DFT results

1. LiMgHgAs (F-43m, #216): PET-OMat-S (machine-learned potential) (remark: without LO-TO splitting) top zone-centre optical mode 224 cm-1
2. HfGeO4(001) on Sb2TeSe2(0001): r²SCAN+rVV10 interfacial work of separation 0.321 J/m^2, minimum atom–atom distance between film and substrate 3.27 Å, interface dipole (ID) 0.456 eV
3. Sc2Zn2Al (P4/mbm, #127), (100) surface, 13.4 Å thick film: DFT-PBEsol surface formation energy 1.6 J/m^2
4. Li2BaTcCl8 (P-1, #2): r²SCAN+rVV10 average electron effective mass 49.00 m0
5. LaPd2Ag3 (P6/mmm, #191): DFT (r2SCAN) unscreened Drude ħω_p 3.89 eV, unscreened plasma energy (minimum over polarisation directions) 3.28 eV, lowest bulk plasmon energy 7.17 eV, plasmonic figure of merit −ε′/ε″ at 633 nm 0.35, solar absorptance at zero transmittance 36 %, luminous transmittance of a 10 nm thick film 37 %
6. Mn9Al (P4/m, #83): DFT (r2SCAN) (remark: the magnetic order is undecided) total magnetic moment per atom 0.4 μB/atom
7. baryte (barium sulfate): DFT (r2SCAN) (remark: without LO-TO splitting) top zone-centre optical mode 1224 cm-1; vs experiment: highest zone-centre phonon = 1167 cm⁻¹ (Raman)
8. BaAu5Ge2 (Immm): DFT (r2SCAN) 4p-projected electron count per Ge site in the occupied bands 3.2, occupied Ge 4p band centre relative to EF -3.48 eV
9. PdPtBi (C2/m, #12): DFT (r2SCAN) EFG tensor eigenvalue Vzz for Pd 1.51 ×10²¹ V/m², Pd quadrupolar coupling constant CQ (absolute value) 24.1 MHz, EFG tensor eigenvalue Vzz for Bi 8.39 ×10²¹ V/m², EFG asymmetry parameter η at the Bi site 0.73
10. ordered In0.8Ga0.2N (I-4, #82), +2.4% biaxial strain in (001), no Poisson relaxation: DFT (r2SCAN) average distance from each atom to its closest neighbor 2.090 Å, minimum first-shell distance around N 1.998 Å, maximum first-shell bond length around nitrogen 2.203 Å
11. CuAl6 (I4/mmm), Ag substituting for Cu, 1 in 5: DFT-PBEsol ΔE_sub 0.4 eV
12. CuInxB1−xSe2 (x = 0.375) (I-42d, #122), random solid solution: hybrid DFT (HSE06) calculated band gap in the presence of spin-orbit coupling 1.76 eV
13. La3ScS (Pm-3m): MACE-MPA-0 (machine-learned potential) V/N 34 Å3/atom
14. SrZn2(AsO4)2 (P21/c, #14), substitutional lithium on the zinc site (LiZn), Wyck. 4e, frac. coords [0.43, 0.07, 0.72]: r²SCAN with HSE06 band edges (remark: further charges may be stable) (0/-1) defect level above the top of the valence band 1.85 eV, (0/-1) defect level below the bottom of the conduction band 3.22 eV
15. Cr4SnSe8 (F-43m): DFT (r2SCAN) closest Cr–Se contact distance 2.48 Å, closest Sn–Se contact distance 2.57 Å
16. SnPt2MoS8 (P2/m, #10): r²SCAN+rVV10 average distance from the S site to its 3 nearest neighbors 2.445 Å
17. Ba16PO15 (Im-3m, #229): r²SCAN0 calculated Eg 2.2 eV
18. Pd2InO4 (I41/a): DFT (r2SCAN) unscreened Drude ħω_p 3.10 eV, unscreened plasma energy (minimum over polarisation directions) 0.40 eV, solar absorptance at zero transmittance 68 %, luminous transmittance of a 10 nm thick film 68 %, spectral width of the hyperbolic regime 0.81 eV, avg. Im ε_inter for λ from 800 to 2500 nm 2.6
19. NbV5Rh2 (P-4m2, #115): DFT (r2SCAN) 4d-projected local density of states at the Fermi level per eV per niobium atom 0.36, 3d-projected local density of states at the Fermi level per eV per vanadium atom 0.62, 4d-projected local density of states at the Fermi level per eV per rhodium atom 0.27
20. CaZn2As2 (P-3m1, #164), substitutional cobalt on the zinc site (CoZn): r²SCAN with HSE06 band edges (0/-1) defect level above the top of the valence band 0.51 eV, (0/-1) defect level below the bottom of the conduction band 0.77 eV
21. Al2VO5 (Cmcm, #63): PBEsol+DMFT at 600 K magnetic-ion share of the DMFT DOS at the gap edge where that share is smaller (0 if gapless or if a wide band sets the gap) 82 %
22. SrMg3SiN4 (I41/a, #88), substitutional phosphorus on the silicon site (PSi), under the most favorable growth conditions for the defect: r²SCAN with HSE06 band edges E_form at the VBM (q = +1) -2.16 eV, E_form at the VBM (q = 0) 1.26 eV, E_form at the VBM (q = -1) 5.01 eV
23. ordered Hg0.5Zn0.5Te (P-4m2, #115), substitutional lithium on the zinc site (LiZn): hybrid DFT (HSE06) (0/-1) defect level above the top of the valence band 0.02 eV, (0/-1) defect level below the bottom of the conduction band 0.95 eV
24. CsGaThS4 (P21/m, #11): r²SCAN + spin-orbit coupling spin-orbit-induced spin splitting in the valence band 0.00 meV, valence-band spin-splitting constant 0.00 eV Å, spin splitting of the conduction band 0.00 meV, spin-splitting parameter α of the conduction band 0.00 eV Å